Computed values

Compound; Space group; Theory; Incompressibility [GPa]; measured
D88 Si3Ti5; -; revPBE+D3; 160; bulk modulus = 140 GPa (single crystal, Hill average of elastic constants measured by resonance)
CdHK2S4Sb; P-1, no. 2; r²SCAN+rVV10; 23; -
mullite-type BiMn2O5; -; PBE, Reuss's bound, as under hydrostatic pressure; 127; bulk modulus = 138 GPa (synchrotron powder XRD in diamond anvil cell)
F6PdSr; Fm-3m, no. 225; PBEsol; 52; -
RbAuS; Cmcm; PBEsol; 15; -
hexagonal diamond Si; P63/mmc; r2SCAN; 97; Si (diamond, Fd-3m): bulk modulus = 98 GPa
MnO6TeZn; P-31c, no. 163; r²SCAN+U; 151; -
SiSr2Zn3; Imm2, no. 44; r2SCAN; 44; -
Ca2MgMnSe4; P2/m, no. 10; r2SCAN; 60; -
La5Mg4Al; P4/mmm; r2SCAN; 36; -
Cd6HgSe3Te4; R3m; MACE-MPA-0 (machine-learned potential); 36; -
AsB4P2Sb; Pmm2, no. 25; PET-MAD-S 1.6 (machine-learned potential); 142; -
ScSeS; P-1; r2SCAN; 57; -
Ga4BAs3Sb2; Cm; MACE-MPA-0 (machine-learned potential); 61; -
Al2Ir3Ta; P4/mmm, no. 123; r2SCAN; 270; -
Ca2SSe; P4/nmm, no. 129; r2SCAN; 56; -